Computed values

We ran r2SCAN+rVV10 on monoclinic C10H12N4O [P2/c] and found that its mean atoms-in-molecules (AIM) charge on C is 0.28 e, its mean atoms-in-molecules (AIM) charge on H is 0.24 e, its mean atoms-in-molecules (AIM) charge on O is -1.26 e and its mean atoms-in-molecules (AIM) charge on N is -1.11 e. When tetragonal Pt2RhTi5 [P-4m2] is calculated with r2SCAN, the mean ε2 over 800–2500 nm (interband only, no Drude term) is 49. We ran HSE06 on C on O's site in 2H-YCuO2 [P63/mmc] and found that its (0/-1) CTL above the VBM is 2.14 eV, its (0/-1) CTL below the CBM is 1.80 eV, its (-1/-2) CTL above the VBM is 2.93 eV and its (-1/-2) CTL below the CBM is 1.02 eV. We ran HSE06 on an As monovacancy (VAs) in orthorhombic InLiK2As2 [Cmce] (8f lattice site located at 0, 0.1, 0.23) (remark: further charges may be stable) and found that its (+1/0) CTL above the VBM is 1.17 eV, its (+1/0) CTL below the CBM is 0.25 eV, its (0/-1) CTL above the VBM is 1.30 eV and its (0/-1) CTL below the CBM is 0.12 eV. When monoclinic Ag4Lu [C2/m] is calculated with HSE06, the density of states within about 0.4 eV of the Fermi energy is 0.255 states/eV per atom. We ran r2SCAN on tetragonal Ti3GeO8 [P-4m2] and found that its average high-frequency dielectric constant is 2.751, its directionally averaged long-wavelength refractive index is 1.659 and its birefringence Δn (n_e − n_o) is -0.006. When a substitutional Cl impurity at the O site (ClO) in calcium ferrite-type magnesium aluminum oxide [Pnma] (4c site at fractional coordinates (0.3, 0.25, 0.83), growth optimized for forming this defect) is calculated with r2SCAN with HSE06 band edges (remark: further charges may be stable), the formation energy E_f of the defect with charge +1 for a Fermi level at the top of the valence band is -1.07 eV and the formation energy E_f of the defect with charge -1 for a Fermi level at the top of the valence band is 13.85 eV. When tetragonal Zn5LaSr4 [P4/mmm] is calculated with r2SCAN, the N_4d(E_F) of Sr in states/(eV·Sr atom) is 0.76, the N_5d(E_F) of La in states/(eV·La atom) is 1.08, the N_4f(E_F) of La in states/(eV·La atom) is 0.14 and the N_3d(E_F) of Zn in states/(eV·Zn atom) is 0.006. As measured, BAs (F-43m) has a volume of 13.63 Å³/atom (diffraction). We ran HSE06+D3 on c-boron arsenide and found that its volume is 13 Å3/atom. When tetragonal IrLaCa2Ba [P4/mmm] is calculated with r2SCAN, the distance between the nearest lanthanum and iridium atoms is 2.76 Å, the distance between the nearest calcium and iridium atoms is 2.92 Å and the distance between the nearest barium and calcium atoms is 4.02 Å. When La4Al2O9 [P21/c] is calculated with r2SCAN shifted to the HSE06 gap, the optical absorption edge at 1 μm⁻¹ (direct transitions only) is 6.11 eV, the theoretical offset of the absorption onset above the band gap is 0.26 eV, the optical absorption edge at 10 μm⁻¹ (direct transitions only) is 6.44 eV, the direct absorption coefficient at 589 nm is 0.00 per μm and the ideal PCE at 0.5 μm absorber thickness (direct transitions only) is 0.0 %. We ran r2SCAN on the (10-10) surface of Ba3Rh(CN)3 [P63/m] (ending in N over Ba, from the bulk band edges) and found that its surface ionization potential is 1.8 eV. In the lab, FeB4 (Pnnm) shows a volume of 7.28 Å³/atom (diffraction). We ran PBEsol on FeB4 [Pnnm] and found that its volume is 7 Å3/atom. When tetragonal Zn2OCN2 [P-4m2] is calculated with PET-MAD, harmonic, on a structure that the potential relaxed and DFT didn't, the minimum optical mode frequency at Γ from a machine-learning force field (MLFF, imaginary modes negative) is 113 cm-1, the highest Γ-point phonon frequency without LO-TO splitting (machine-learning potential) is 2140 cm-1, the phonon ω_min over cell-doubling q (ML potential, < 0 if imaginary) is 27 cm-1, the most negative phonon frequency (MLIP, 0 if no imaginary modes) is 0 cm-1, the upper limit of the phonon spectrum predicted by an ML potential is 2229 cm-1 and the mean phonon frequency ⟨ω⟩ (MLIP) is 477 cm-1. We ran r2SCAN+U on monoclinic MnP2O7 [P21/c] and found that its elastic modulus c46 is -22.3 GPa. When electrons trapped by the film itself in glassy aluminum-oxygen (40 at.% Al and 60 at.% O) (average over sites) is calculated with HSE06 (remark: this method failed its lab check; a learned potential made the glass), the effective Hubbard U in charge state -1 is -0.82 eV. When hexagonal Au2ScMg [P63/mmc] is calculated with LDA, the density of states within about 0.2 eV of the Fermi energy is 0.637 states/eV per atom and the structural energy difference relative to the Fm-3m form is 58.91 meV per atom. We ran r2SCAN on the (001) surface of PtS [P42/mmc] (ending in half a plane of Pt over S) and found that its work function φ is 5.6 eV. We ran r2SCAN+rVV10 with HSE06 band edges on Fm-3m Pt(100) on Pm-3m BaZrO3(100) (remark: this method failed a lab check: a barrier's change between two metals on one substrate) and found that its Schottky barrier to the conduction band is 2.33 eV and its Schottky barrier to the valence band is 2.35 eV. When glassy Si0.674N0.326:H (5 at.% H, 2.608 g/cm3) is calculated with r2SCAN+rVV10 (remark: a learned potential made the glass), the isotropic pressure is 0.7 GPa. We ran PBEsol+DMFT on tetragonal MoHf2 [P4/mmm] and found that its maximum dynamically screened moment of a d shell in the paramagnetic state is 0.234 μB, its highest instantaneous on-site magnetic moment of the d electrons is 1.763 μB and its mass enhancement factor is 1.082. When orthorhombic PdK2Se2 [Immm] is calculated with r2SCAN+D3(BJ), the average high-frequency dielectric constant is 5.938 and the directionally averaged long-wavelength refractive index is 2.437. When tetragonal NiPd4Ru4 [I4/mmm] is calculated with r2SCAN+rVV10, the density of states within about 0.2 eV of the Fermi energy is 1.427 states/eV per atom. When trigonal Fe4SrBaO8 [P-31m] is calculated with LDA (remark: not the ground state), the theoretical bandgap energy is 0.0 eV.